Simulation summary

trigonal Ni-Ga compound Ni₂Ga₃ (space group P-3m1) | PET-OMat-S (machine-learned potential) | average volume per atom 14 Å3/atom; vs lab value: volume 13.89 Å³/atom (diffraction)
CsScTe2 (space group R-3m) | r2SCAN+rVV10 | average volume per atom 35 Å3/atom
TlLaTe2 (space group R-3m) | r2SCAN+rVV10 | average volume per atom 37 Å3/atom
tetragonal Li₂HgO₂ (lithium mercury oxide) (space group I4/mmm) | r2SCAN | calculated E_gap 3.1 eV
Si:B (N_B = 10^19.45 cm⁻³, T_growth = 1200 °C) | HSE (25% exact exchange in Si, 33% in Ge) defect energies with mass action | common logarithm of the number of holes per cubic centimeter 19.45 | dopant chemical potential relative to saturation -0.109 eV
monoclinic HNbSe₆W₂ (space group Cm) | HSE06 | calculated smallest direct gap 1.32 eV
LuY2O4Br (space group R-3m) | HSE06 | formation energy -3.4 eV per atom
monoclinic CrS (chromium sulfide) (space group C2/c) | r2SCAN | net magnetization 0.0 μB/atom
rhombohedral Ba₃GeO (space group R-3c) | time-dependent r2SCAN | main EELS peak energy (TDDFT) 26.0 eV
cubic Li₈O₃Se (space group Pm-3m) | PBEsol | relative permittivity εr (electronic contribution, averaged over directions) 3.518 | directionally averaged long-wavelength refractive index 1.876 | Δn (ne − no) 0.000
trigonal PbBiInS₃ (lead bismuth indium sulfide) (space group P3m1) | r2SCAN with spin-orbit coupling | r2SCAN spin splitting at the conduction band minimum 218 meV | spin splitting at the top of the valence band with the r2SCAN meta-GGA 192 meV | valence-band-edge valley splitting calculated with r²SCAN 192 meV
PdHgPb (space group F-43m), compare: mixture | PBEsol against the same mixture | energy above the competing phase assemblage at the GGA-PBEsol level 26 meV atom⁻¹